Task: estimate the r2SCAN meta-GGA result for Nb7Sn (space group Fmmm).
Answer: mass density 8.40 g/cm^3, energy relative to competing phases 250 meV per atom, E_coh per atom 5.90 eV/atom and D(E_F) 1.10 per eV per atom

Q: What does r2SCAN meta-GGA give for Li3BaCaPN4 (space group Cc)?
A: The mass density is 3.89 g/cm^3, the energy relative to competing phases is 29 meV per atom and the E_coh per atom is 4.09 eV/atom.

Q: What does r2SCAN meta-GGA give for CaSi2 (space group I41/amd)?
A: The mass density is 2.61 g/cm^3, the E_coh per atom is 4.21 eV/atom and the D(E_F) is 0.252 per eV per atom.
Experimentally, it has a density of 2.58 g/cm³ (α-ThSi2 type, high-pressure high-temperature synthesised form, X-ray diffraction).

Q: What does r²SCAN+rVV10 give for monoclinic Bi₅In₂Ni₃ (space group P2₁/m, #11)?
A: The mass density is 9.99 g/cm^3, the energy relative to competing phases is 72 meV per atom, the E_coh per atom is 3.29 eV/atom and the D(E_F) is 0.45 per eV per atom.

Task: estimate the DFT (PBEsol) result for rock-salt AgCl (space group Fm-3m).
Answer: mass density 5.882 g/cm^3, nearest-neighbor distance averaged over all atoms 2.725 Å, unit cell dimension a 5.449 Å and average Ag-site bond length (6 nearest neighbors) 2.725 Å
As measured, it has a density of 5.56 g/cm³ (single crystal, 293 K) and a = 5.55 Å (298 K).

Task: estimate the r²SCAN+rVV10 result for tetragonal Hg₂Mg₂Te₃I₂ (space group P4̄m2, #115).
Answer: mass density 5.50 g/cm^3, energy relative to competing phases 34 meV per atom and E_coh per atom 2.40 eV/atom

Task: estimate the r2SCAN meta-GGA result for BaAgAlGe2 (space group I-4m2).
Answer: mass density 6.11 g/cm^3

Task: estimate the r2SCAN meta-GGA result for ZrNiGe (space group Pnma).
Answer: mass density 7.928 g/cm^3, nearest-neighbor distance averaged over all atoms 2.520 Å, unit cell dimension a 6.561 Å, length of lattice vector b 3.878 Å, lattice parameter c 7.329 Å and average distance from Ni to its 4 nearest neighbors 2.450 Å
Experimentally, it has a = 6.553, b = 3.883, c = 7.36 Å (quoted from experiment, on the paper's own axes).

Task: estimate the r²SCAN+rVV10 result for a-Se₀.₆S₀.₃₃As₀.₀₇ (remark: a learned potential made the glass).
Answer: ρ 3.48 g/cm^3

Q: What does r²SCAN+rVV10 give for a-Ge₀.₄₃Se₀.₃₇Si₀.₂ (remark: a learned potential made the glass)?
A: The ρ is 4.28 g/cm^3.

Task: estimate the r²SCAN+D4 result for monoclinic CuAl₂O₄H (space group P2₁/c, #14).
Answer: mass density 4.32 g/cm^3 and energy relative to competing phases 16 meV per atom

Q: What does r2SCAN meta-GGA give for tetragonal HgTl₂S₄ (space group I4̄2m, #121)?
A: The mass density is 6.51 g/cm^3, the energy relative to competing phases is 73 meV per atom and the E_coh per atom is 2.54 eV/atom.

Q: What does r²SCAN+rVV10 give for amorphous silicon aluminum yttrium oxynitride (Si₀.₈₁Al₀.₁₂Y₀.₀₇O₀.₄₈₇N₀.₉₄₅) (remark: a learned potential made the glass)?
A: The ρ is 3.09 g/cm^3.

Task: estimate the r2SCAN meta-GGA result for hexagonal LaN (space group P6₃/mmc, #194).
Answer: mass density 7.11 g/cm^3 and E_coh per atom 5.84 eV/atom
In the lab, LaN (Fm-3m) shows a cohesive energy of 1205 kJ/mol (heats of formation). In the lab, LaN (cubic, Fm-3m) shows a density of 6.73 g/cm³ (298 K).

Task: estimate the r2SCAN meta-GGA result for hexagonal TiU₃Ge₅ (space group P6₃/mcm, #193).
Answer: mass density 10.23 g/cm^3, energy relative to competing phases -65 meV per atom, E_coh per atom 5.04 eV/atom and D(E_F) 0.88 per eV per atom

Q: What does DFT (PBEsol) give for LiTi2N3 (space group Immm)?
A: The mass density is 4.39 g/cm^3 and the energy relative to competing phases is -1 meV per atom.